First-principles data

Mo$_{2}$Ti$_{3}$ (space group R$\bar{3}$m, no. 166) was studied in DFT (r2SCAN), where its V/N equals 16.2 Å³/atom.

Within r2SCAN+rVV10, USeCl (space group P$\bar{1}$, no. 2) is found to have a V/N of 28.7 Å³/atom.

Within DFT (r2SCAN), TiUPa (space group P$\bar{3}$m1, no. 164) is found to have a V/N of 20.0 Å³/atom.

La9CSb5O4 (space group P4/n) was studied in r2SCAN+rVV10, where its V/N equals 27.5 Å³/atom.

Within PBEsol+D4, rock-salt magnesium selenide is found to have a V/N of 19.8 Å³/atom.

PtIn2 (space group Fm-3m) (-2.4% biaxial strain in the (111) plane) was studied in DFT (r2SCAN), where its V/N equals 21.5 Å³/atom. Experimentally, unstrained PtIn2 (Fm-3m) has a volume of 21.37 Å³/atom (diffraction).

Within r2SCAN+D3(BJ), C$_{8}$H$_{5}$ClN$_{4}$ (space group P$\bar{1}$, no. 2) is found to have a V/N of 11.0 Å³/atom. In experiments on it, the volume is 11.48 Å³/atom (187 K, diffraction).

Within DFT (LDA), magnesium boron nitride (space group P4/mmm, no. 123) (+3% biaxial strain in the (001) plane) is found to have a V/N of 11.0 Å³/atom. As measured, unstrained Mg3BN3 (P63/mmc) has a volume of 12.46 Å³/atom (diffraction).

WZn$_{2}$CdAs$_{4}$ (space group I$\bar{4}$2m, no. 121) was studied in HISS, where its V/N equals 24.0 Å³/atom.

Pr2NiRhO6 (space group P21/c) was studied in r2SCAN+U, where its V/N equals 12.2 Å³/atom.

Within r2SCAN+rVV10, Al$_{2}$Fr$_{3}$As$_{3}$ (space group P2$_{1}$/m, no. 11) is found to have a V/N of 32.8 Å³/atom.

Within DFT-PBEsol, SnNi$_{6}$Ta (space group P4/mmm, no. 123) (-1% biaxial strain in the (110) plane) is found to have a V/N of 12.0 Å³/atom.